Simulation summary

## RbKBr2 [Fm-3m]
r²SCAN0 results
cell volume per atom: 33.3 Å^3/atom

## NaAgCl2 [P4/mmm, No. 123]
r²SCAN, of the electrons alone results
refraction index: 1.860
birefringence magnitude: 0.002

## SrCaSi2N4 [Pc]
r²SCAN results
cell volume per atom: 13.2 Å^3/atom

## Lu5Ir2 [C2/c, No. 15]
r²SCAN results
v_F (rms): 1.96 10⁵ m/s
intermediate-to-minimum plasma frequency ratio: 1.3

## Li2Mg3As3 [I-4m2, No. 119]
r²SCAN results
formation energy from the elements: -0.70 eV per atom

## Pt2GaAl2 [P-3m1]
GGA-PBEsol results
ρ_el-ph (T = 300 K, lowest-resistivity direction): 6.46 micro-ohm cm
maximum-to-minimum directional resistivity ratio: 2.21
ρ_ph(77 K) from Ziman's resistivity formula: 1.31 micro-ohm cm
phonon-limited (1/ρ)(dρ/dT) at T = 300 K: 0.37 % per K
Drude relaxation time at 300 K: 20.7 fs
unscreened plasma energy ħω_p calculated with the PBEsol functional: 5.47 eV

## alpha-calcium, biaxially strained by -4.5% in the (001) plane
PBE+D3(BJ) results
cell volume per atom: 38.5 Å^3/atom
experiment: unstrained Ca (Fm-3m): volume = 43.93 Å³/atom (298 K, diffraction)

## zirconium fluoride [I4/mmm, No. 139]
r²SCAN+rVV10 results
formation energy from the elements: -3.95 eV per atom
experiment: ZrF4 (C2/c): formation enthalpy = -3.9643 eV/atom (298 K)

## ordered Hf0.5Zr0.5O2 [R-3m, No. 166]
r²SCAN results
cell volume per atom: 10.9 Å^3/atom

## BaAgCuS2 [I-4m2, No. 119]
r²SCAN results
mass density: 5.89 g/cm^3
decomposition energy ΔE_d (compound minus competing phases): 92 meV atom⁻¹
cohesive energy of the solid: 3.96 eV per atom

## TiLi2Al [Fm-3m, No. 225]
GGA-PBEsol results
mass density: 2.546 g/cm^3
nearest-neighbor distance averaged over all atoms: 2.659 angstrom
lattice parameter a: 6.140 angstrom
mean distance between the lithium site and the 8 closest atoms: 2.659 angstrom

## cesium hexafluorotantalate(V) [R-3, No. 148]
an optimally tuned hybrid (PBE-based) results
SR exact-exchange weight from optimal tuning: 42.5 %
spatial spread of the Wannier orbital on which the hybrid functional is tuned: 0.62 Å²